Calculations on c-BP (under biaxial strain of -4.5% in the (111) plane, other dimensions fixed) with PBEsol yield a mean distance to the nearest neighbour of 1.890 Å, a shortest distance from P to its first shell of neighbours of 1.890 Å and a longest distance from P to its first shell of neighbours of 1.931 Å.

With r²SCAN, we obtain for PaPtSi [P3m1] a calculated band gap of 0.00 eV.

Experimentally, Al2Ca2O5 (orthorhombic, Ima2) has a density of 3480 kg/m³, or 3.48 g/cm³ (prepared at 2500 MPa, X-ray density). Calculations on Al2Ca2O5 [#55] with r²SCAN yield a density of 3.63 g/cm³, an energy above competing phases of 66 meV/atom and a cohesive energy of 6.08 eV/atom.

With PBEsol, we obtain for Heusler Ga2LiRh a bulk modulus of 123 GPa.

Calculations on Si2Sr [#164] with PBEsol yield a lowest optical phonon at the zone centre (negative if imaginary) of 157.2 cm⁻¹, a resistivity from phonons at 300 K (in the basal plane) of 19.47 μΩ cm, a resistivity from phonons at 300 K (along c) of 34.33 μΩ cm, an electron-phonon coupling constant λ of 0.245 and an electrons' mean free path at 300 K of 14.10 nm.

Calculations on CdMgP4Sn2 [#82] with HSE06 yield a calculated least direct gap of 1.69 eV and a density of 4.10 g/cm³.

With r2SCAN+rVV10, we obtain for B2Mg3O6 [#167] a mean mass of the heavier carrier of 1.54 mₑ and a ratio of the heavier carrier's mean mass to the lighter one's of 3.30.

Measurements on H2La (fcc, Fm-3m) find a density of 5.14 g/cm³. With r²SCAN, we obtain for H2La [#189] a density of 5.56 g/cm³, an energy above competing phases of 170 meV/atom, a cohesive energy of 3.43 eV/atom and a states at Fermi level of 0.48 per eV per atom.

Calculations on CdCl4K2 [#139] with PBEsol yield a lowest optical phonon at the zone centre (negative if imaginary) of -28.60 cm⁻¹, a mean electronic relative permittivity of 2.825, a long-wavelength refractive index (mean over directions) of 1.681 and a birefringence (extraordinary less ordinary index) of -0.034.

Calculations on SSeZn2 [#186] with r²SCAN yield a density of 4.75 g/cm³, an energy above competing phases of 14 meV/atom and a cohesive energy of 3.01 eV/atom.

With PET-MAD-S 1.6 (machine-learned potential), we obtain for Ga2Li [#225] a formation energy of 0.02 eV/atom.

Experiment gives ZnF2 (P42/mnm) a formation enthalpy of -764 kJ/mol (298 K, thermochemical tables). Calculations on rutile ZnF2 [P42/mnm] with r2SCAN+rVV10 yield a formation energy of -2.62 eV/atom.